DFT results

InSb2S4Cl [C2/m] by r²SCAN+rVV10 => pressure derivative of the band gap -30.6 meV/GPa, calculated band gap volume deformation potential 1.00 eV, calculated a_V (lowest direct gap) 0.41 eV, incompressibility K 32.5 GPa
rock-salt BaO [Fm-3m] by r²SCAN => pressure derivative of the band gap -43.4 meV/GPa, calculated band gap volume deformation potential 3.29 eV, calculated a_V (lowest direct gap) 3.29 eV, incompressibility K 75.9 GPa; vs measured: bulk modulus 72 GPa (powder)
Sr2BiGaS5 [Cmc21] by r²SCAN+rVV10 => pressure derivative of the band gap -24.0 meV/GPa, calculated band gap volume deformation potential 1.22 eV, calculated a_V (lowest direct gap) 0.53 eV, incompressibility K 50.8 GPa
Tl2CaBr4 [Pbam] by r²SCAN+rVV10 => pressure derivative of the band gap -194 meV/GPa, calculated band gap volume deformation potential 3.90 eV, calculated a_V (lowest direct gap) 3.90 eV, incompressibility K 20.2 GPa
AlSb2Te2BrCl4 [C2/c] by r²SCAN+rVV10 => pressure derivative of the band gap 19.7 meV/GPa, calculated band gap volume deformation potential -0.45 eV, calculated a_V (lowest direct gap) -0.44 eV, incompressibility K 22.7 GPa
Cs2PtH6 [Fm-3m] by r²SCAN => pressure derivative of the band gap -65.1 meV/GPa, calculated band gap volume deformation potential 0.91 eV, calculated a_V (lowest direct gap) 0.91 eV, incompressibility K 14.0 GPa
Ga3SiCN3 [Pm] by r²SCAN => pressure derivative of the band gap 36.3 meV/GPa, calculated band gap volume deformation potential -7.43 eV, calculated a_V (lowest direct gap) -7.43 eV, incompressibility K 205 GPa
BaRuVO6 [P312] by r²SCAN => pressure derivative of the band gap -4.0 meV/GPa, calculated band gap volume deformation potential 0.37 eV, calculated a_V (lowest direct gap) 0.39 eV, volume dependence of the magnetic moment, ∂ln m/∂ln V 0.09, incompressibility K 93.9 GPa
C10H8ClCuN2S [P-1] by r²SCAN+rVV10 => pressure derivative of the band gap 15.1 meV/GPa, calculated band gap volume deformation potential -0.22 eV, calculated a_V (lowest direct gap) -0.53 eV, incompressibility K 14.2 GPa
Tl2Nb3Br9 [C2/m] by r²SCAN+rVV10 => pressure derivative of the band gap -41.7 meV/GPa, calculated band gap volume deformation potential 0.87 eV, calculated a_V (lowest direct gap) 0.79 eV, incompressibility K 20.9 GPa
Ba3CuPtO6 [C2/c] by r²SCAN => pressure derivative of the band gap 0.1 meV/GPa, calculated band gap volume deformation potential -0.01 eV, calculated a_V (lowest direct gap) -0.33 eV, volume dependence of the magnetic moment, ∂ln m/∂ln V 0.13, incompressibility K 98.6 GPa
LaBS3 [P21/m] by r²SCAN => pressure derivative of the band gap -76.2 meV/GPa, calculated band gap volume deformation potential 3.20 eV, calculated a_V (lowest direct gap) 3.19 eV, incompressibility K 42.0 GPa
LaBi3Se6 [P21/m] by r²SCAN+rVV10 => pressure derivative of the band gap -1.3 meV/GPa, calculated band gap volume deformation potential 0.05 eV, calculated a_V (lowest direct gap) -0.95 eV, incompressibility K 39.2 GPa
CuCoZrS4 [Imma] by r²SCAN => pressure derivative of the band gap -10.4 meV/GPa, calculated band gap volume deformation potential 1.02 eV, calculated a_V (lowest direct gap) 2.16 eV, incompressibility K 97.9 GPa
GdAlO3 perovskite [Pnma] by r²SCAN => pressure derivative of the band gap 8.0 meV/GPa, calculated band gap volume deformation potential -1.61 eV, calculated a_V (lowest direct gap) -1.69 eV, volume dependence of the magnetic moment, ∂ln m/∂ln V 0.02, incompressibility K 202 GPa; vs measured: bulk modulus 191 GPa (orthorhombic perovskite, single crystal, single-crystal XRD)
CsCrBr3 [C2/c] by r²SCAN+U+rVV10 => pressure derivative of the band gap -93.3 meV/GPa, calculated band gap volume deformation potential 1.66 eV, calculated a_V (lowest direct gap) 1.36 eV, volume dependence of the magnetic moment, ∂ln m/∂ln V 0.09, incompressibility K 17.8 GPa